First-principles data

[r2SCAN meta-GGA] Ti5TaIn4 (P4/mmm): ΔHf = -0.19 eV/atom
[r2SCAN meta-GGA] tantalum hemicarbide (Ta2C) (P-31m, No. 162): atomic volume = 13.8 Å^3/atom; vs experiment: Ta2C (P-3m1): volume 13.77 Å³/atom (293 K, diffraction)
[HSE06 hybrid DFT] BeCN2 (R-3m, No. 166): calculated band gap = 3.66 eV
[r2SCAN meta-GGA] Pt3BaSi (P4mm, No. 99): atomic volume = 19.7 Å^3/atom
[r2SCAN meta-GGA] CdRb3B5O10 (P21/c, No. 14): electron m* at 13° relative to the c axis = 0.56 m₀, CB effective mass me* at 13° from the a* direction = 0.59 m₀, electron effective mass along [010] = 0.64 m₀
[r2SCAN meta-GGA] NiGe2P3 (Imm2, No. 44): ħω_p = 3.26 eV, Fermi-surface rms average of vF = 5.42 ×10⁵ m/s, product of electrical resistivity ρ and carrier mean free path λ = 26.8 ×10⁻¹⁶ Ω m², lowest plasma frequency ωp = 2.80 eV, plasma frequency along the direction where it is highest = 3.90 eV, resistivity scaling figure of merit ρλ for the best axis = 18.3 ×10⁻¹⁶ Ω m²
[r2SCAN meta-GGA] Sr3(BO3)As (P63/mmc): highest phonon frequency ω_max = 1305 1/cm, maximum ωLO(Γ) = 1291 1/cm, phonon band centre = 345 1/cm, Debye temperature θD from the average phonon frequency = 662 K, largest phonon DOS gap = 296 1/cm, energy of zero-point lattice vibrations = 64.2 meV atom⁻¹
[r2SCAN meta-GGA] Hg5S4Te (I-4m2, No. 119): ρ = 7.523 g cm⁻³, mean nearest-neighbour (NN) spacing = 2.603 Å, unit-cell parameter a = 4.308 Å, length of lattice vector c = 29.94 Å, average Hg-site bond length (4 nearest neighbors) = 2.626 Å